Calculated properties

## Cu2ZnSnS4 (I-4, #82), Zn-on-Cu antisite defect, site 2c at 0 0.5 0.25
r²SCAN with HSE06 band edges results
remark: further charges may be stable
donor level (0/+1) above Ev: 1.29 eV
donor level (0/+1) below Ec: 0.02 eV

## D024 HfPd3
r²SCAN+rVV10 results
average volume per atom: 15.6 Å^3/atom
lab value: volume = 15.57 Å³/atom (diffraction)

## Sr5In4Sn (P4/mmm, #123)
r2SCAN results
principal component of the electric field gradient at the tin site: -7.06 ×10²¹ V/m²
tin electric field gradient (EFG) asymmetry parameter: 0.00

## TiMnB4 (P6/mmm)
r2SCAN results
free-carrier plasma frequency: 2.89 eV
rms Fermi velocity ⟨v_F²⟩^(1/2): 4.43 ×10⁵ m/s
product of resistivity and mean free path: 28.3 ×10⁻¹⁶ Ω m²
minimum unscreened plasma frequency: 2.27 eV
largest intraband plasma frequency: 3.15 eV
ρλ product along the best axis: 23.8 ×10⁻¹⁶ Ω m²

## La3SnO6 (Cmc21, #36)
r2SCAN results
interband contribution to ε2 at 3 eV: 0.64
interband contribution to ε2 at 5 eV: 1.5

## Gd2CuTiO6 (P21/c, #14)
HSE06, on the structure from r²SCAN+U results
high-frequency relative permittivity: 4.92

## ZnRhSi2 (P4/nmm, #129)
PBEsol results
average volume per atom: 14.3 Å^3/atom

## Cu2Si (Immm, #71)
PBEsol results
electron-phonon resistivity at 300 K: 8.8 μΩ cm

## C4H4Li2O6 (P21/c, #14)
r²SCAN+rVV10 shifted to the HSE06 gap results
principal refractive index at 589 nm (axis inclined 40° to c): 1.49
index of refraction at 46° to the a-axis for a wavelength of 589 nm: 1.60
refractive index n along [010] at λ = 589 nm: 1.70

## Sr4NiPtZn2N2 (I4/mmm)
r2SCAN results
DOS within ~0.4 eV of EF: 0.647 states/eV per atom
frequency of the highest optical mode at Γ in the computed cell: 827.8 cm-1
alloy formation enthalpy from the P4/mmm parent compounds Sr2NiZnN and Sr2PtZnN: -9.480 meV per atom

## BaMoO3(SeO3) (P21/c)
r2SCAN results
Ba a-axis RMS displacement at 298 K: 0.119 Å
rms displacement of Ba along the b axis at 298 K: 0.101 Å
rms displacement of Ba along c at 298 K: 0.098 Å
Mo a-axis RMS displacement at 298 K: 0.086 Å
rms displacement of Mo along the b axis at 298 K: 0.079 Å
rms displacement of Mo along c at 298 K: 0.090 Å

## FePSe (P21/c, #14), -0.75% uniaxial strain along [001]
PBEsol results
strain energy per atom: 0.931 meV per atom
tension-positive uniaxial stress: -2.660 GPa

## Ruddlesden-Popper Ba2ZrO4 (100) surface (I4/mmm, #139), 8.3 Å film
r2SCAN results
surface EA: 0.69 eV

## TlAlSiO4 (Pnma)
r2SCAN results
calculated Eg^dir: 3.99 eV
calculated Eg^SOC: 3.73 eV

## BaLaAgS3 (C2/m, #12)
r²SCAN+rVV10 results
rigidity modulus: 26.9 GPa
Young's modulus (Y): 69.7 GPa
Poisson ratio (ν): 0.30
crystal density: 5.06 g/cm^3
modulus of hydrostatic compression: 56.2 GPa
A^U: 0.34

## Bi2Sb2S3Te3 (R-3m)
r²SCAN+D3(BJ) results
lowest zone-centre optic mode frequency (negative when imaginary): 16.12 cm-1

## K3Ca2USe6 (C2/m, #12)
r²SCAN+rVV10 results
hull distance: 0.0 meV per atom
atomization energy per atom: 4.26 eV atom⁻¹
crystal density: 4.33 g/cm^3
energy of formation including the spin-orbit interaction: -1.820 eV atom⁻¹

## TiV2Mo5 (I4/mmm, #139)
r2SCAN results
interband contribution to ε2 at 3 eV: 21
interband contribution to ε2 at 5 eV: 15

## Cs5H3At2 (C2/m, #12)
r²SCAN + SOC results
VB spin splitting: 0.00 meV
coefficient α of the SOC-induced valence-band spin splitting: 0.00 eV Å
conduction-electron spin splitting: 0.00 meV
linear spin-splitting coefficient of the conduction band: 0.00 eV Å

## Pa2Se5 (C2/c, #15)
r²SCAN+rVV10 results
hull distance: 0.0 meV per atom
atomization energy per atom: 5.39 eV atom⁻¹
crystal density: 8.17 g/cm^3
energy of formation including the spin-orbit interaction: -1.512 eV atom⁻¹

## In3Ga (P4/mmm)
r2SCAN results
resistivity × MFP, worst axis: 7.53 ×10⁻¹⁶ Ω m²

## Ca3Sn4 (Immm)
r2SCAN results
resistivity × MFP, worst axis: 33.1 ×10⁻¹⁶ Ω m²

## Sn5As4P (I4/mmm)
r2SCAN results
single-crystal elastic constant C11: 128 GPa
single-crystal elastic constant C12: 62.5 GPa
single-crystal elastic constant C13: 30.0 GPa
single-crystal elastic constant C33: 161 GPa
single-crystal elastic constant C44: 33.8 GPa
single-crystal elastic constant C66: 64.7 GPa

## Ag2CdSiSe3S (P1)
r2SCAN results
average volume per atom: 24.7 Å^3/atom

## Ca3SbAs (Pmmn)
r²SCAN + SOC results
remark: The undoped crystal's own electrons and holes change the coefficient by 10 μV/K or more up to 10¹⁸ per cm³ at 900 K, and the second set's often at heavier doping and lower temperature too. Those values hang on the gap, and on giving electrons and holes the same relaxation time. r2SCAN usually makes a gap too narrow. HSE06 gives these bands a gap of 1.19 eV
intrinsic a-axis thermopower at 600 K: -598 μV/K
intrinsic a-axis thermopower at 900 K: -372 μV/K
Seebeck tensor component Sbb at 600 K without doping: 691 μV/K
Seebeck tensor component Sbb at 900 K without doping: 492 μV/K
Seebeck tensor component Scc at 600 K without doping: -813 μV/K
Seebeck tensor component Scc at 900 K without doping: -683 μV/K

## TaNb2C3 (C2/m, #12)
HSEsol results
DOS within ~0.4 eV of EF: 0.279 states/eV per atom

## CeYb3S6 (P21/m, #11)
r²SCAN+rVV10 results
abs(m_spin) on Ce (SOC): 0.43 μ_B
abs(m_spin) on Yb (SOC): 0.59 μ_B
net spin moment with SOC: 1.67 μB per formula unit

## CsAgAl2Cl8 (P-3, #147)
r²SCAN + SOC results
VB spin splitting: 0.00 meV
coefficient α of the SOC-induced valence-band spin splitting: 0.00 eV Å
conduction-electron spin splitting: 0.00 meV
linear spin-splitting coefficient of the conduction band: 0.00 eV Å

## Ba6As3O (Cmc21, #36)
r²SCAN+rVV10 results
O a-axis RMS displacement at 298 K: 0.155 Å
rms displacement of O along the b axis at 298 K: 0.142 Å
rms displacement of O along c at 298 K: 0.124 Å

## Sr3MgZn8 (R3m)
r2SCAN results
average partial charge on strontium by Bader partitioning: 1.22 e
average partial charge on magnesium by Bader partitioning: 1.30 e
average partial charge on zinc by Bader partitioning: -0.62 e

## ZrSi2O6 (C2/c, #15), Si self-interstitial, in the growth that favours it most
r²SCAN with HSE06 band edges results
defect formation energy at mid-gap: 2.49 eV

## Nd2NiO4 (Cmce)
r²SCAN+U shifted to the HSE06 gap results
remark: 4f levels left out
optical absorption edge at 1 μm⁻¹ (direct transitions only): 4.35 eV
calculated onset energy in excess of the band gap Eg: 0.67 eV
optical absorption edge at 10 μm⁻¹ (direct transitions only): 5.29 eV
direct absorption coefficient at 589 nm: 0.00 per μm
limiting efficiency of a 0.5-micrometre-thick solar cell based on the direct absorption spectrum: 0.0 %